Q: What does r²SCAN give for TaGe in Immm?
A: The average imaginary part of the interband relative permittivity (800–2500 nm) is 31.

Task: estimate the optB86b-vdW result for TaW17MoS35 in Cm.
Answer: crystallographic density Dx 7.75 g cm⁻³ and E_compound − E_competing phases 74 meV atom⁻¹

Task: estimate the PBEsol result for Mn4NbZr3 in Pmmm.
Answer: crystallographic density Dx 8.051 g cm⁻³, mean nearest-neighbor separation 2.653 Å, lattice parameter a 3.111 Å, b 4.414 Å, length of lattice vector c 8.808 Å and mean distance between the Zr site and its first-shell neighbors 2.848 Å

Task: estimate the r²SCAN result for CuO11V4 in Cm.
Answer: mh* along b 3.5 mₑ and mh at 32° to the (100) plane normal 18 mₑ

Task: estimate the HSE06 result for CsS3 in P-1.
Answer: calculated electronic band gap 2.59 eV

Task: estimate the r²SCAN result for LaNi3Rh2 in Cmmm.
Answer: bulk modulus K 169 GPa

Q: What does HSE06 with spin–orbit coupling give for the interface of Ga0.9375Al0.0625As with Al0.375In0.625P on a (110) GaAs substrate?
A: The electron barrier from the first layer into the second layer is 0.140 eV, the hole barrier from the first layer into the second layer is 0.561 eV, the calculated bandgap of the first layer is 1.377 eV and the calculated bandgap of the second layer is 2.078 eV.

Task: estimate the PET-OMat-S (machine-learned potential) result for Cd2Cs4SiSn in Amm2 (fixed Cs4Zn2SnSi cell).
Answer: lowest zone-centre optic mode frequency (negative when imaginary) 33.64 cm-1

Task: estimate the r²SCAN result for As2CoCuZr4 in Pm.
Answer: electron occupation of the 4d subshell per zirconium atom 3.2, Zr 4d-band center vs. EF (occupied states) -2.06 eV, electron occupation of the 3d subshell per cobalt atom 7.8, Co 3d-band center vs. EF (occupied states) -2.12 eV, electron occupation of the 3d subshell per copper atom 9.6 and Cu 3d-band center vs. EF (occupied states) -3.67 eV

Task: estimate the r²SCAN result for O12WY6 in R-3 (+2.4% strain applied along the [0001] axis).
Answer: strain energy Es 4.994 meV atom⁻¹ and σ_uniaxial (tensile > 0) 4.787 GPa

Q: What does SevenNet-0 (machine-learned potential) give for AuCuF6 in P21/c (remark: without LO-TO splitting)?
A: The ω_max(Γ) is 441 cm-1.

Q: What does r2SCAN+rVV10 give for C10H4N2S2 in P-1?
A: The band gap pressure coefficient is -183 meV/GPa, the calculated slope of Eg versus the natural logarithm of volume is 2.34 eV, the calculated rate of change of the minimum vertical gap with the natural logarithm of volume is 1.26 eV and the bulk modulus of elasticity is 12.8 GPa.

Q: What does r²SCAN give for Ag3Sr2Zn2 in C2/m?
A: The DOS(EF) is 0.48 per eV per atom.

Q: What does r²SCAN give for the (001) surface of La6Ir3Au2 in C2/m (ending in half a plane of Au over 3 La)?
A: The surface energy σ is 0.60 J/m^2.

Task: estimate the r²SCAN result for In2SiSr8 in Immm.
Answer: EFG Vzz (In) -9.16 ×10²¹ V/m², unsigned quadrupole coupling constant (QCC) of In 171 MHz and highest NQR transition frequency for In 28.2 MHz

Q: What does r²SCAN give for Au8Sc in I4/mmm?
A: The worst-axis ρ0λ is 14.2 ×10⁻¹⁶ Ω m².

Task: estimate the r²SCAN result for Ca2InPt in Amm2.
Answer: shortest Pt–In distance 2.70 Å, shortest Ca–Pt distance 3.12 Å and shortest Ca–In distance 3.16 Å

Q: What does HSE06 give for Ag2MnF6 in P-3?
A: The calculated minimum direct band gap is 2.94 eV.

Task: estimate the r²SCAN result for AlB2GaO6 in C2/c.
Answer: calculated electronic band gap 4.76 eV

Q: What does r²SCAN give for CuAu-type IrNb (remark: metallic, and in good metals electrons carry most of the heat)?
A: The electronic contribution to the thermal conductivity (WF law, PBEsol with SOC, 300 K) is 43 W/mK, the Pugh ratio (K/G) is 2.53, the longitudinal sound velocity is 5.31 km/s, the speed of sound (transverse waves) is 2.70 km/s, the mean sound speed is 3.03 km/s, the Debye temp. is 359 K and the minimum lattice thermal conductivity is 0.95 W/mK.

Task: estimate the r²SCAN result for BaAgO4 in P-1.
Answer: lowest zone-centre optic mode frequency (negative when imaginary) 68.41 cm-1

Q: What does r2SCAN+rVV10 with HSE06 band edges give for P41212 TeO2(101) on P4/nmm LaOF(001)?
A: The hole barrier from the film into the substrate is 0.0368 eV and the electron barrier from the substrate into the film is -2.23 eV.

Task: estimate the r²SCAN result for TiMnRhSi in F-43m.
Answer: distance to the convex hull 65 meV atom⁻¹, cohesive energy 5.23 eV/atom and crystallographic density Dx 7.73 g cm⁻³

Q: What does HSE06 give for BiCuK3MgO6 in C2 (remark: without LO-TO splitting)?
A: The ω_max(Γ) is 573 cm-1.

Q: What does r²SCAN give for CuO6Se2Sr in C2/c (at 600 kelvin)?
A: The median mean free path of heat-carrying phonons is 6.1 nm, the median velocity of the phonons responsible for heat conduction is 2.0 km/s and the median phonon lifetime (heat-carrying modes) is 3.1 ps.

Q: What does r2SCAN+rVV10 give for Ca2IP in R-3m (at 300 kelvin)?
A: The κL along a in a single 100 nm grain is 2.9 W/mK, the intragrain lattice thermal conductivity along b for a grain size of 100 nm is 2.9 W/mK and the c-axis lattice thermal conductivity of a single 100 nm grain is 1.2 W/mK.

Task: estimate the r²SCAN result for the (0001) surface of SrCa2Ag2Al7 in R-3m (ending in Al over Ca).
Answer: WF 3.77 eV

Q: What does r²SCAN give for C4CdHgN4S4 in I-4 (+3% strain applied along the [100] axis)?
A: The atomic volume is 20.6 Å³ per atom.

In experiments on BNaO2 (R-3c), the volume is 11.08 Å³/atom (diffraction).
Q: What does vdW-DF2 give for BNaO2 in R-3c?
A: The atomic volume is 11.3 Å³ per atom.

Q: What does HSE06 give for Bi4LaPaSr2 in P2/m?
A: The calculated electronic band gap is 0.45 eV.

Task: estimate the r²SCAN result for a (1 0 -1)-oriented M'-LuO4Ta surface (top layer O, then LuTaO2).
Answer: calculated E_gap at the surface 3.91 eV

Q: What does r²SCAN give for Ca3Zn3Si in C2/m (remark: metallic, and in good metals electrons carry most of the heat)?
A: The Pugh ratio (K/G) is 1.74, the longitudinal sound velocity is 4.79 km/s, the speed of sound (transverse waves) is 2.74 km/s, the mean sound speed is 3.04 km/s, the Debye temp. is 317 K and the minimum lattice thermal conductivity is 0.70 W/mK.